formula & space group & case & theory & remark & result & expt. \\
\hline
Ge3Si5 & R3m & neutral Ge vacancy (site 3 of 3), 32-atom cell, Si-rich & PBE & - & E_f 3.22 eV & - \\
Sr2LuTaO6 & P21/c & - & HSE06 & - & calculated lowest direct bandgap 5.49 eV & - \\
rhombohedral bismuth iodide & - & - & r2SCAN+D4 & - & minimum energy spacing between the highest and second-highest valence bands near the band edge 0.01 eV; hole effective mass in the lightest direction 2.13 m0; highest hole effective mass in any crystal direction 2.78 m0; energy separation between the highest and second-highest valence bands at the VBM k-point 0.20 eV; electron effective mass averaged in the layer plane 0.69 m0 & - \\
terbium nickel germanide TbNi₂Ge₂ & I4/mmm, no. 139 & - & PBEsol & - & direction-averaged CLTE (PBEsol, full QHA, T = 300 K) 12.4 ppm/K; fraction of the positive thermal expansion canceled by negative-Grüneisen modes at 300 K (PBEsol) 0.0 % & - \\
lanthanum chromate(V) & I4₁/amd, no. 141 & - & r2SCAN+U & - & calculated lowest direct bandgap 0.50 eV & - \\
rutile-type zinc difluoride & - & at 16 GPa & PET-MAD-S 1.6 (machine-learned potential) & - & atomic volume 10.3 Å³ per atom & ZnF2 (P42/mnm) at ambient pressure: volume 11.56 Å³/atom (293 K, diffraction) \\
Sc₂Se₂Te & - & bismuth at the tellurium position in a sheet, 1 in 7 & PBEsol & - & ΔE_sub 1.80 eV & - \\
Zr₂Co intermetallic & I4/mcm, no. 140 & - & r2SCAN & the magnetic order is undecided & largest site-resolved magnetic moment 0.57 μB; spin polarization ratio at the Fermi energy (absolute value) 15 % & - \\
Zr2CSe MAX phase & P63/mmc & - & PBEsol, fully quasi-harmonic & - & direction-averaged CLTE (PBEsol, full QHA, T = 300 K) 7.0 ppm/K & linear thermal expansion coefficient 9.36 10⁻⁶/K (polycrystal, in the basal plane, 295 to 873 K, high-temperature X-ray diffraction) \\
wurtzite boron monophosphide & - & at 1.5 GPa & r2SCAN+rVV10 & - & atomic volume 11.5 Å³ per atom & BP (F-43m) at ambient pressure: volume 11.68 Å³/atom (diffraction) \\
strontium palladium titanium oxide Sr₂PdTiO₆ & R3̄, no. 148 & - & r2SCAN & - & magnetization M 0.00 μ_B/atom & - \\
magnesium zinc oxide MgZnO₂ & P4/mmm, no. 123 & - & PBEsol & - & calculated lowest direct bandgap 2.879 eV & MgZnO2 (alloy, P63mc): band gap 4.5 eV (film) \\
yttrium gold oxide Y₃AuO₆ & P1̄, no. 2 & - & r2SCAN & - & magnetization M 0.00 μ_B/atom & - \\
potassium iron chloride K₃FeCl₅ & C2/c, no. 15 & - & r2SCAN+U+rVV10 & - & crystallographic density D_x 2.57 g/cm^3; energy relative to the most stable decomposition products 64 meV/atom & - \\
iron aluminum silicide FeAl₃Si₂ & I4̄2m, no. 121 & - & r2SCAN & - & atomic volume 14.3 Å³ per atom & - \\
MoRh3 & P-6m2 & - & PBEsol & - & basal-plane ρλ 5.200 10⁻¹⁶ Ω m²; product of resistivity and electron mean free path along the c direction 11.66 10⁻¹⁶ Ω m² & - \\
spinel zinc aluminum selenide & - & - & r2SCAN, of the electrons alone & - & RI 2.655; birefringence Δn 0.000 & - \\
half-Heusler titanium cobalt antimonide & - & - & PBE & - & crystallographic density D_x 7.42 g/cm^3; energy relative to the most stable decomposition products -301 meV/atom; energy of cohesion 4.99 eV per atom & - \\
nickel beryllium silicide Ni₂BeSi₂ & P3̄m1, no. 164 & - & PBE & - & calculated band gap E_g 0.00 eV & - \\
palladium & - & (110)-oriented surface, 4.2 Å film & AM05 & doubtful: it includes the strain energy of another functional's geometry & specific surface energy 1.91 J m-2 & Pd (fcc, Fm-3m): mean surface energy 2.1 J/m² \\
yttrium iron bromide Y₂Fe₂Br & P6₃/mmc, no. 194 & - & r2SCAN & - & crystallographic density D_x 5.65 g/cm^3; energy relative to the most stable decomposition products 42 meV/atom; energy of cohesion 4.34 eV per atom; N(E_F) 0.36 per eV per atom & - \\
CaCP₂ & R3̄m, no. 166 & - & r2SCAN & - & electron effective mass 0.77 m0 & - \\
Cs2CaScI6 & P63/mmc & - & HSE06 & - & calculated lowest direct bandgap 1.36 eV & - \\
TiWTaC & P-6m2 & - & PET-OMAD-S (machine-learned potential) & - & atomic volume 13.9 Å³ per atom & - \\
3R-molybdenum(IV) sulfide & - & +3.6% uniaxial strain along [11-20] & PBE+D3(BJ) & - & atomic volume 17.5 Å³ per atom & unstrained MoS2 (R3m): volume 17.61 Å³/atom (diffraction) \\
HfTe2 & P-3m1 & sheet, 3 layers & PBE+D3(BJ) & - & cleaving energy 0.54 J m-2 & - \\
carbon & Fmmm, no. 69 & two-dimensional structure, 2 layers & LDA & doubtful: the reference from which the result counts may be unsound & cleaving energy 0.14 J m-2 & - \\
B2 PdBe & - & - & anisotropic Eliashberg theory in PBEsol & - & critical temperature within the anisotropic Migdal–Eliashberg formalism 0.9 K & - \\
diboron trisulfide-I & - & - & HSE06 & - & calculated band gap E_g 3.14 eV & B2S3 (phase not stated): band gap 3.7 eV \\
Hg3Au2S4 & Pban & - & HSE06 & - & calculated lowest direct bandgap 2.71 eV & - \\
Y₇Te₈I₅ & Cm, no. 8 & - & r2SCAN+D4 & - & E_form -1.66 eV per atom & - \\
ruthenium osmium silicide RuOs₃Si₄ & Im3̄m, no. 229 & - & PBEsol & - & bulk modulus B_0 307 GPa & - \\